First-principles data

Formula  Space group  System  observed  Method  Remark  Result
orthorhombic SbF3  Ama2, No. 40  -  a = 7.26, b = 7.46, c = 4.95 Å (single crystal, single-crystal diffraction, on the paper's own axes)  optB86b-vdW  -  a-axis lattice constant 7.188 Å; unit-cell edge length b 7.364 Å; c lattice constant 4.831 Å
orthorhombic CrZrTaC3  Imm2, No. 44  -  -  PBEsol  -  a-axis lattice constant 3.145 Å; unit-cell edge length b 4.474 Å; c lattice constant 9.246 Å; volumetric mass density 9.197 g/cm3; average nearest-neighbour interatomic distance 2.168 Å; average distance from Zr to its 6 nearest neighbors 2.257 Å
TaPt6Al  P4/mmm  -  -  r2SCAN  -  a-axis lattice constant 3.942 Å; c lattice constant 7.832 Å
Y2TaCo2  Immm  -1.5% biaxial strain in the (001) plane  -  r2SCAN  -  a-axis lattice constant 3.754 Å; unit-cell edge length b 5.402 Å; c lattice constant 9.312 Å; volumetric mass density 8.382 g/cm3; average nearest-neighbour interatomic distance 2.563 Å; minimum first-shell coordination distance d_min of Ta 2.443 Å
trigonal Zr3S4Te2  P3m1, No. 156  under an applied pressure of 6 GPa  -  r²SCAN+D3(BJ)  -  a-axis lattice constant 3.657 Å; c lattice constant 17.37 Å; volumetric mass density 5.425 g/cm3; average nearest-neighbour interatomic distance 2.600 Å; minimum first-shell coordination distance d_min of S 2.504 Å; longest S–X distance (X = first-shell neighbor) 2.553 Å
1T-VSe2  -  under an applied pressure of 0.5 GPa  VSe2 (1T, P-3m1) at ambient pressure: a = 3.35, c = 6.1 Å  r²SCAN+D3(BJ)  -  a-axis lattice constant 3.395 Å; c lattice constant 6.023 Å; volumetric mass density 5.771 g/cm3; average nearest-neighbour interatomic distance 2.486 Å
BaZnF4  Cmc21  -  a = 4.191, b = 14.513, c = 5.835 Å (10 K, synchrotron powder diffraction, on the paper's own axes)  BEEF-vdW  -  a-axis lattice constant 4.283 Å; unit-cell edge length b 15.022 Å; c lattice constant 5.985 Å
rhombohedral LuH2Br  R-3m, No. 166  -  -  r²SCAN+D3(BJ)  -  a-axis lattice constant 3.630 Å; c lattice constant 30.48 Å; volumetric mass density 7.360 g/cm3; average nearest-neighbour interatomic distance 2.292 Å
rynersonite (CaTa2O6)  -  -  a = 11.068, b = 7.505, c = 5.378 Å (diffraction, on the paper's own axes)  PBE  -  a-axis lattice constant 11.201 Å; unit-cell edge length b 7.568 Å; c lattice constant 5.414 Å
monoclinic Ta2Nb3C4  C2/m, No. 12  -  -  r2SCAN  -  a-axis lattice constant 10.42 Å; unit-cell edge length b 3.165 Å; c lattice constant 7.719 Å
orthorhombic InS  Pnnm, No. 58  -  a = 4.451, b = 10.65, c = 3.946 Å (orthorhombic, single crystal, 275 K, single-crystal X-ray diffraction, on the paper's own axes)  r²SCAN+D3(BJ)  doubtful: two programs disagree under rev-vdW-DF2  a-axis lattice constant 4.499 Å
LaAu2Ge2  I4/mmm  -  a = 4.422, c = 10.45 Å (ThCr2Si2-type tetragonal, 300 K, powder XRD)  r²SCAN0  -  a-axis lattice constant 4.462 Å; c lattice constant 10.395 Å